Calculated properties

We ran r2SCAN meta-GGA on Ba3AsAt3 in I4132, cubic and found that its mean atomic volume is 48.8 Å³/atom. We ran r2SCAN meta-GGA on Ra2MgReO6 in Fm-3m, cubic and found that its mean atomic volume is 13.8 Å³/atom. When matlockite (PbFCl) in P4/nmm is calculated with PET-OMAD-S (machine-learned potential), the mean atomic volume is 19.9 Å³/atom. When it is measured, the volume is 20.32 Å³/atom (diffraction). We ran r2SCAN meta-GGA on BaBe2Cl6 in C2, monoclinic and found that its mean atomic volume is 23.6 Å³/atom.